{"compound": "dimanganese phosphide", "space_group": "I4/mcm, tetragonal", "system": "+1.2% shear strain between [001] and [110]", "method": "MS-PBEl", "electronic density of states near the Fermi level (within about 0.2 eV) [states/eV per atom]": 1.000, "elastic strain energy [meV/atom]": 0.734, "shear stress [GPa]": 1.774}
{"compound": "ZnAl1.75Ga0.25O4", "space_group": "Fd-3m, cubic", "system": "chemically disordered alloy", "method": "DFT-r2SCAN", "mean Al–O NN distance [Å]": 1.91, "mean Ga–O NN distance [Å]": 1.98}
{"compound": "Y2NiIr", "space_group": "Amm2, orthorhombic", "method": "DFT-r2SCAN", "PDOS(EF) of yttrium 4d orbitals per eV per atom of Y": 0.51, "PDOS(EF) of nickel 3d orbitals per eV per atom of Ni": 0.37, "PDOS(EF) of iridium 5d orbitals per eV per atom of Ir": 0.35}
{"compound": "Cd3BeTe4", "space_group": "P-43m, cubic", "system": "mobile electrons", "method": "HSE06 + spin-orbit coupling", "maximum S²σ/τ at 600 K for abs(S) ≥ 100 μV/K [×10¹⁰ W/(m K² s)]": 3.9, "maximum S²σ/τ at 900 K for abs(S) ≥ 100 μV/K [×10¹⁰ W/(m K² s)]": 8.0}
{"compound": "Sr2Mg(BO3)2", "space_group": "R-3m", "method": "DFT-HSE06", "calculated minimum direct band gap [eV]": 6.19, "calculated Eg (with SOC) [eV]": 6.19, "lab value": "Sr2Mg(BO3)2 (C2/m): optical gap 7.21 eV (single crystal, UV cut-off edge in transmission)"}
{"compound": "B19 MoRh", "space_group": "Pmma, orthorhombic", "method": "DFT-r2SCAN", "calculated energy gap [eV]": 0.00, "lab value": "MoRh (phase not stated): band gap 0 eV (a metal, no gap)"}
{"compound": "ErPdZn", "space_group": "P-62m, hexagonal", "method": "DFT-r2SCAN", "absorption cross section per particle volume (C_abs/V) for a small sphere immersed in water, 400 to 700 nm [μm²/μm³]": 23, "absorption cross section per particle volume (C_abs/V) for a small sphere immersed in water, 700 to 1350 nm [μm²/μm³]": 4.8}
{"compound": "Ag5Au6", "space_group": "C2/m, monoclinic", "method": "DFT-r2SCAN", "ρλ along the worst axis [×10⁻¹⁶ Ω m²]": 15.4}
{"compound": "SrNb2O3(PO4)2", "space_group": "R-3m, rhombohedral", "system": "mobile electrons", "method": "HSE06 + spin-orbit coupling", "thermopower at 300 K for a doping level of 1e+18 cm⁻³ [μV/K]": -512, "thermopower at 300 K for a doping level of 1e+19 cm⁻³ [μV/K]": -316, "thermopower at 300 K for a doping level of 1e+20 cm⁻³ [μV/K]": -139, "thermopower at 300 K for a doping level of 1e+21 cm⁻³ [μV/K]": -128}
{"compound": "Hf2Cr4Zn3C3", "space_group": "C2/c", "method": "DFT-r2SCAN", "average volume per atom [Å³ per atom]": 12.4}
{"compound": "aragonite-type lead carbonate", "method": "DFT-r2SCAN", "u_rms(O) along a at 298 K [Å]": 0.146, "root-mean-square displacement of oxygen atoms along b at 298 K [Å]": 0.128, "square root of the c-axis mean-square displacement (MSD) of O at 298 K [Å]": 0.132}
{"compound": "RbBa2I5", "space_group": "P21/c, monoclinic", "method": "DFT-r2SCAN", "bulk elastic modulus [GPa]": 15}
{"compound": "monoclinic dysprosium(III) oxide(100)", "system": "outermost layer DyO, subsurface O, from the bulk band edges", "method": "DFT-r2SCAN", "remark": "4f levels left out", "VBM depth below vacuum [eV]": 4.71}
{"compound": "MgTl2SeSTe2", "space_group": "P1", "method": "DFT-PBEsol", "vt (polycrystal) [km s⁻¹]": 1.404, "elastic-constant Debye temperature TD [K]": 148.2}
{"compound": "Ba2MgPd4Sb3", "space_group": "P-4m2", "method": "DFT-r2SCAN", "CIE L*": 73, "CIE 1976 a* coordinate": 5, "color parameter b*": 15, "CIELAB chroma C*": 16}
{"compound": "CaPO3F·2H2O", "space_group": "P-1, triclinic", "method": "r2SCAN+rVV10", "main component Vzz of the EFG tensor at Ca [×10²¹ V/m²]": 1.47, "η of the EFG at Ca": 0.27, "absolute value of eQV_zz/h at the calcium nucleus [MHz]": 1.45, "highest NQR transition frequency for Ca [MHz]": 0.308, "main component Vzz of the EFG tensor at P [×10²¹ V/m²]": 8.16, "η of the EFG at P": 0.15}
{"compound": "SrCd3Br8", "space_group": "R-3m, rhombohedral", "method": "r2SCAN + spin-orbit coupling", "spin-orbit-induced spin splitting in the valence band [meV]": 0.00, "valence-band spin-splitting constant [eV Å]": 0.00, "SOC-induced conduction-band spin splitting [meV]": 0.00, "conduction-band spin-splitting constant α [eV Å]": 0.00}
{"compound": "NbMo14Al", "space_group": "Cmmm, orthorhombic", "method": "DFT-r2SCAN", "main component Vzz of the EFG tensor at Nb [×10²¹ V/m²]": 2.66, "η of the EFG at Nb": 0.04, "absolute value of eQV_zz/h at the niobium nucleus [MHz]": 20.6, "highest NQR transition frequency for Nb [MHz]": 3.43, "main component Vzz of the EFG tensor at Al [×10²¹ V/m²]": 0.48, "η of the EFG at Al": 0.05}
{"compound": "ordered YSb0.75As0.25", "space_group": "Cmmm, orthorhombic", "method": "r2SCAN+rVV10", "bulk elastic modulus [GPa]": 69}
{"compound": "MgPd3H", "space_group": "Pm-3m, cubic", "method": "DFT-r2SCAN", "PDOS(EF) of palladium 4d orbitals per eV per atom of Pd": 0.65, "PDOS(EF) of hydrogen 1s orbitals per eV per atom of H": 0.10}
{"compound": "C11H11N3S2", "space_group": "P-1, triclinic", "method": "r2SCAN+rVV10", "C11 [GPa]": 18.0, "C12 [GPa]": 8.4, "C13 [GPa]": 9.8, "C22 [GPa]": 24.6, "C23 [GPa]": 12.1, "C33 [GPa]": 21.5}
{"compound": "Sr2NbN3", "space_group": "C2/c", "system": "interstitial Sr", "method": "r2SCAN with HSE06 band edges", "remark": "further charges may be stable", "zero-phonon line for hole capture in charge state +1 [eV]": 2.29, "Franck–Condon shift for hole capture at charge +1 [eV]": 0.78, "PL peak position for radiative hole capture by the +1 charge state [eV]": 1.51, "free-to-bound emission linewidth at 300 K (hole capture in charge state +1) [eV]": 0.53}
{"compound": "ScBr2I", "space_group": "C2/m, monoclinic", "system": "+1.2% biaxial strain in the (001) plane", "method": "rev-vdW-DF2", "CBM effective mass [m_0]": 1.25}
{"compound": "Mn2Fe8O5(PO4)5", "space_group": "C2/c, monoclinic", "method": "r2SCAN+U", "ΔHf [eV atom⁻¹]": -2.12}